PBEsol+DMFT run on B20 CrGe (P213), +0.75% uniaxial strain along [111] finished: Sommerfeld coefficient = 13.496 mJ/(mol K²)
PBEsol+DMFT run on ZrNbN2 (P4/mmm) finished: Sommerfeld coefficient = 4.608 mJ/(mol K²)
PBEsol+DMFT run on Ni3Cu (P4/mmm), (110) surface, 5.2 Å film finished: Sommerfeld coefficient = 120.24 mJ/(mol K²)
PBEsol+DMFT run on Ti3Pt (Pm-3n) finished: Sommerfeld coefficient = 16.116 mJ/(mol K²)
PBEsol+DMFT run on MgYNi2Ga2 (P-3m1), (10-10) surface, 3.6 Å film finished: Sommerfeld coefficient = 10.176 mJ/(mol K²)
PBEsol+DMFT run on VTi3C3N (R3m), (11-20) surface, 4.5 Å film finished: Sommerfeld coefficient = 9.488 mJ/(mol K²)
PBEsol+DMFT run on PdTi (Pm-3m), 16 GPa finished: Sommerfeld coefficient = 8.882 mJ/(mol K²)
PBEsol+DMFT run on NbCo4Ti5 (P4/mmm) finished: Sommerfeld coefficient = 41.47 mJ/(mol K²)
PBEsol+DMFT run on Cu2Zn2SSe3 (Cmmm) finished: Sommerfeld coefficient = 6.224 mJ/(mol K²)
PBEsol+DMFT run on Mo2Pd3 (I4/mmm), (001) facet, t_film = 9.9 Å finished: Sommerfeld coefficient = 10.795 mJ/(mol K²)
PBEsol+DMFT run on HfWMn4 (F-43m) finished: Sommerfeld coefficient = 35.130 mJ/(mol K²)
PBEsol+DMFT run on TiTaSn, thin (001)-oriented layer, ~7 Å thick, outermost Sn replaced by Sb finished: Sommerfeld coefficient = 5.955 mJ/(mol K²)
PBEsol+DMFT run on Fe6AlSi (P-6m2) finished: Sommerfeld coefficient = 160.16 mJ/(mol K²)
PBEsol+DMFT run on NiAgTe (P4/nmm), on the lattice of NiCuTe finished: Sommerfeld coefficient = 3.417 mJ/(mol K²)
PBEsol+DMFT run on TiV2C2 (C2/m) finished: Sommerfeld coefficient = 5.010 mJ/(mol K²)
PBEsol+DMFT run on Ni7Zn (Fm-3m) finished: Sommerfeld coefficient = 106.32 mJ/(mol K²)
PBEsol+DMFT run on Ag3TiAl4 (P4/mmm) finished: Sommerfeld coefficient = 9.872 mJ/(mol K²)
PBEsol+DMFT run on Ta2CrRu (Fm-3m) finished: Sommerfeld coefficient = 3.416 mJ/(mol K²)
PBEsol+DMFT run on TiTe3 (P21/m) finished: Sommerfeld coefficient = 3.936 mJ/(mol K²)
PBEsol+DMFT run on ZrRuFeSn (F-43m), (110) facet, t_film = 4.4 Å finished: Sommerfeld coefficient = 49.04 mJ/(mol K²)
PBEsol+DMFT run on VTa2NbC4 (R3m), (11-20) facet, t_film = 4.6 Å finished: Sommerfeld coefficient = 13.408 mJ/(mol K²)
PBEsol+DMFT run on Ti2AgAl3 (Cmmm), (010) surface, 6.2 Å film finished: Sommerfeld coefficient = 20.244 mJ/(mol K²)
PBEsol+DMFT run on VSe2 (P63/mmc), on the lattice of VS2 finished: Sommerfeld coefficient = 12.522 mJ/(mol K²)
PBEsol+DMFT run on VTe2 (R3m), 2D form, number of layers: 1 finished: Sommerfeld coefficient = 22.458 mJ/(mol K²)
PBEsol+DMFT run on MnGa4 (Im-3m), 4 GPa finished: Sommerfeld coefficient = 17.460 mJ/(mol K²); vs experimental value: MnGa4 (Im-3m): Sommerfeld coefficient 9.15 mJ/(mol K²) (at low temperatures, by relaxation calorimetry, on several crystals glued together)
PBEsol+DMFT run on Co3Ni2 (R-3m), (0001) surface, 10.0 Å film finished: Sommerfeld coefficient = 64.65 mJ/(mol K²)
PBEsol+DMFT run on MoNi7 (Fm-3m), -4.5% biaxial strain in the (001) plane, other dimensions held finished: Sommerfeld coefficient = 24.416 mJ/(mol K²)
PBEsol+DMFT run on Cr2TaNbC4 (P2/m) finished: Sommerfeld coefficient = 55.488 mJ/(mol K²)
PBEsol+DMFT run on Ag2TiInO4 (C2/m), at the lattice parameters of Ag2CrInO4 finished: Sommerfeld coefficient = 53.632 mJ/(mol K²)
PBEsol+DMFT run on HfRu3N4 (Pm-3m) finished: Sommerfeld coefficient = 52.840 mJ/(mol K²)
PBEsol+DMFT run on CrO2 (R3m), at the lattice parameters of MoO2 finished: Sommerfeld coefficient = 4.314 mJ/(mol K²); vs experimental value: unstrained CrO2 (P42/mnm): Sommerfeld coefficient 2.499 mJ/(mol K²) (fit including T^3/2 magnon term, specific heat)
PBEsol+DMFT run on La2Mn4Al3GaC2 (I4mm) finished: Sommerfeld coefficient = 126.8 mJ/(mol K²)